Simulation summary

Calculations on Au2Ta (No. 71) with linear response in PBEsol yield a dimensionless e-ph coupling constant of 0.37.

Calculations on VTcBr6 (P-31m) with r2SCAN+U+rVV10 yield a D_calc of 4.64 g cm⁻³ and an E_hull (compound itself excluded from the hull) of -29 meV/atom.

With r²SCAN, we obtain for EuCa4O5 (No. 87) a formation energy per atom of -3.1 eV per atom.

With r²SCAN, we obtain for VZnO3 (No. 63) a D_calc of 3.93 g cm⁻³, an E_hull (compound itself excluded from the hull) of 5 meV/atom and an atomization energy per atom of 5.17 eV per atom.

With r²SCAN, we obtain for NaZnAs (P63/mmc) a maximum phonon frequency ω_max at the Gamma point (no NAC) of 257 cm⁻¹, a ν (strongest Raman line) of 257 cm⁻¹, a Raman scattering efficiency of the strongest peak above 50 cm⁻¹ of 3480.9 10⁻⁹ per cm and steradian, a total Raman scattering efficiency above 50 cm⁻¹ (excluding LO modes) of 3481.5 10⁻⁹ per cm and steradian and an integrated intensity of the strongest Raman peak relative to the total above 50 cm⁻¹ (LO modes excluded) of 100 %.

When Cd (P63/mmc) is measured, the volume is 21.59 Å³/atom (diffraction). Calculations on hcp cadmium with r²SCAN yield a volume per atom of 22 A^3/atom.

With r2SCAN+D4, we obtain for AuAsF8 (No. 2) a volume per atom of 14 A^3/atom.

Calculations on PbCdNa (No. 129) with GGA-PBE yield a D_calc of 6.56 g cm⁻³, an E_hull (compound itself excluded from the hull) of 25 meV/atom, an atomization energy per atom of 1.70 eV per atom and a total density of states (TDOS) at E_F of 0.34 per eV per atom.

With r2SCAN+U+rVV10, we obtain for CrCsF4 (No. 189) a D_calc of 4.31 g cm⁻³ and an E_hull (compound itself excluded from the hull) of -26 meV/atom.

With GGA-PBEsol, we obtain for HgCsF3 (No. 221) (keeping the CsCdF3 lattice) (remark: doubtful) a directionally averaged hole effective mass (harmonic mean) of 0.797 m0.

In the lab, NbNaO2 (P63/mmc) shows a volume of 11.01 Å³/atom (diffraction). With r2SCAN+rVV10, we obtain for NbNaO2 (No. 194) a volume per atom of 11 A^3/atom.

Calculations on Li2Ce4N4Se3 (R-3m) with r2SCAN+rVV10 yield a D_calc of 6.14 g cm⁻³, an E_hull (compound itself excluded from the hull) of 13 meV/atom and an atomization energy per atom of 5.49 eV per atom.